Simulation summary

We ran r2SCAN+rVV10 on FeSe2(010) grown on ZnSb2O6(100), coincidence cell 2 and found that its interface separation energy is 1.50 J m⁻², its smallest cross-interface atomic separation is 2.01 Å and its interface dipole Δ is -1.16 eV.
When Na3Ce2InS6 (C2/m) is calculated with r2SCAN shifted to the HSE06 gap, the refractive index in the long-wavelength limit is 2.11, the ε∞ is 4.45, the real refractive index (589 nm) is 2.18, the optical anisotropy Δn in the long-wavelength limit is 0.104, the double refraction for 589 nm light is 0.124 and the optical absorption edge at 1 μm⁻¹ (direct transitions only) is 2.60 eV.
When the (100) face of MgNb2O6 (magnesium niobate) (P42/mnm) (3 O termination above MgNb2) is calculated with r²SCAN, the O surface-atom displacement along the outward normal, referenced to the slab center is 0.08 Å.
When a random alloy of Y6W0.25Te0.75O12 (R-3) is calculated with HSE06, the theoretical bandgap energy is 4.64 eV.
We ran r2SCAN+rVV10 on HfSnS3 (Pnma) and found that its atomic volume is 22.7 Å³ per atom. When HfSnS3 (Pnma) is measured, the volume is 23.42 Å³/atom (diffraction).
When Sr6Bi3O2 (I4/mmm) is calculated with r2SCAN+rVV10, the Bi 6s PDOS per atom integrated over occupied states is 1.8, the DOS-weighted average of E − EF over occupied Bi 6s states is -9.51 eV, the Bi 6p PDOS per atom integrated over occupied states is 4.8, the DOS-weighted average of E − EF over occupied Bi 6p states is -0.82 eV, the O 2p PDOS per atom integrated over occupied states is 5.4 and the DOS-weighted average of E − EF over occupied O 2p states is -2.49 eV.
We ran vdW-DF-C09 on zinc-blende indium nitride and found that its atomic volume is 15.9 Å³ per atom. When InN (P63mc) is measured, the volume is 15.39 Å³/atom (diffraction).
When ZnAl2SeS3 (P1) is calculated with r²SCAN, the max. EO coefficient rij is 2.11 pm/V, the maximum electro-optic figure of merit n³r is 23.2 pm/V and the maximum n³r/ε with ε along the applied field is 2.98 pm/V.
We ran r²SCAN on ThTiO4 (I41/a) and found that its atomic volume is 13.1 Å³ per atom.
When Sc4CoPt3 (I4/mmm) is calculated with r2SCAN with spin–orbit coupling, the orbital moment per Co atom (M ∥ c) is 0.047 μ_B and the orbital moment per Co atom (M ∥ a) is 0.048 μ_B.
We ran r²SCAN on CoNi3H6 (P1) and found that its modulus of rigidity is 32 GPa and its Young's modulus (Y) is 87 GPa.
When Ba4AlAs4 (P42/nmc) is calculated with r2SCAN+rVV10, the atomic volume is 33.5 Å³ per atom.
We ran r²SCAN on SrNiNpS3 (Cmcm) and found that its VBM offset between the two spin channels is 0.25 eV and its onset of opposite-spin states above the bottom of the conduction band is 0.90 eV.
We ran r2SCAN+rVV10 with HSE06 band edges on an AgScO2(0001)/AlInP2(100) [zincblende (110)] stack, coincidence cell 2 and found that its valence band offset ΔEv (positive if lower in AlInP2) is -1.26 eV and its conduction band offset ΔEc (positive if lower in AlInP2) is 0.0770 eV.
When Sc6MnBi2 (P-62m) is calculated with r²SCAN, the D(EF) with spin-orbit interaction is 0.42 per eV per atom.
We ran r2SCAN+U on RbSrUBr6 (P-31c) and found that its atomic volume is 42.4 Å³ per atom.
We ran r2SCAN with spin–orbit coupling on Ca3HfZr2N6 (C2/m) (remark: The undoped crystal's own electrons and holes change the coefficient by 10 μV/K or more up to 10¹⁸ per cm³ at 900 K, and the second set's often at heavier doping and lower temperature too. Those values hang on the gap, and on giving electrons and holes the same relaxation time. r2SCAN usually makes a gap too narrow. HSE06 gives these bands a gap of 1.38 eV) and found that its intrinsic carrier concentration at 600 K is 2e+16 per cm³ and its intrinsic carrier concentration at 900 K is 5.6e+17 per cm³.
We ran r²SCAN on a (11-22)-oriented SrPtSb-type BaPtAs surface and found that its E_vac − EF is 3.26 eV.
When C4H8N2O2Se (P-1) (-1% biaxial strain parallel to (010)) is calculated with DD-r2SCANH, the theoretical bandgap energy is 4.90 eV.
When LiSiB (F-43m) is calculated with r²SCAN, the atomic volume is 11.1 Å³ per atom.
When KMn2O(HPO4)(PO4) (P21/m) is calculated with r2SCAN+U and HSE06, the total (electronic + ionic) dielectric constant is 7.6.
We ran HSE06 on C_O in Tm3B5O12 (Pmna) (4g (0.25, 0.34, 0.25)) (remark: further charges may be stable; 4f levels left out) and found that its (0/1-) charge transition level above the VBM is 2.74 eV, its (0/1-) charge transition level below the CBM is 4.43 eV, its (1-/2-) charge transition level above the VBM is 4.50 eV and its (1-/2-) charge transition level below the CBM is 2.67 eV.
We ran r2SCAN with spin–orbit coupling on orthorhombic BaCl2 (Pnma) and found that its energy separation of the spin-split valence bands is 0.00 meV, its α (VB spin splitting) is 0.00 eV Å, its spin-splitting energy ΔE (CB) is 0.00 meV and its conduction band spin splitting parameter αc is 0.00 eV Å.
When a (001)-oriented Zr2TiN surface (Immm) is calculated with r²SCAN, the γ_surf is 1.87 J m⁻².
When Fe2As (P4/nmm) is calculated with vdW-DF3-opt2, Reuss's bound, as under hydrostatic pressure, the K0 is 150 GPa. Measurements on it find a bulk modulus of 168.6 GPa (high-pressure synchrotron X-ray diffraction).
When SrCo2AsP (I4mm) is calculated with r²SCAN, the site-averaged Co spin moment (incl. induced contributions) is 0.59 μ_B.
When free carriers (electrons) in AuSiAs (C2) is calculated with HSE06 with spin–orbit coupling, the maximum PF/τ at 300 K is 19 ×10¹⁰ W/(m K² s), the maximum PF/τ at 600 K is 54 ×10¹⁰ W/(m K² s) and the maximum PF/τ at 900 K is 91 ×10¹⁰ W/(m K² s).
When V_Mg in BaMg5Bi4 (P-3m1) (1b (0 0 0.5), allowed μi giving the lowest defect E_form) is calculated with r2SCAN+rVV10 with HSE06 band edges, the E_form at the VBM (q = 0) is 1.23 eV, the E_form at the VBM (q = -1) is 1.23 eV and the E_form at the VBM (q = -2) is 1.26 eV.
We ran r2SCAN with HSE06 band edges on N on B's site in Ba4B2ON4 (Cmce) (remark: further charges may be stable) and found that its (0/1-) charge transition level above the VBM is 3.19 eV and its (0/1-) charge transition level below the CBM is 0.81 eV.
We ran r2SCAN+U on fluorite plutonium dioxide and found that its theoretical smallest direct gap is 2.02 eV and its theoretical band gap with SOC is 1.71 eV. As measured, PuO2 (Fm-3m) has a band gap of 2.8 eV (film, 295 K, optical absorption).
We ran r²SCAN on Ca6Au2N3Cl (P-3m1) and found that its in-plane (ab) electron effective mass is 0.16 m₀ and its electron effective mass along c is 11 m₀.
When Sc4SiSb (P21/m) is calculated with r²SCAN, the zz component of the Si electric-field-gradient tensor in its principal axis system is 2.88 ×10²¹ V/m², the Si-site field-gradient asymmetry parameter is 0.55, the zz component of the Sb electric-field-gradient tensor in its principal axis system is 15.0 ×10²¹ V/m², the Sb-site field-gradient asymmetry parameter is 0.33, the Sb quadrupolar coupling magnitude is 197 MHz and the highest NQR transition frequency for Sb is 58.0 MHz.